In experiments on C2H2N6O4 (P21/c), the volume is 11.47 Å³/atom (293 K, diffraction). We ran HSE06+D3(BJ) on C₂H₂N₆O₄ (P2₁/c, no. 14) and found that its atomic volume is 11.3 Å³/atom.
When ZnTm₂BaO₅ (Pnma, no. 62) is calculated with LDA (remark: of the electrons alone, at long wavelengths), the refractive index n is 2.14 and the optical birefringence is 0.0203.